HSE06 gives urea (CH4ON2) (space group P-421m) a calculated bandgap energy of 6.65 eV. Measurements on CH4ON2 (P-421m) find an optical gap of 6.18 eV (optical data).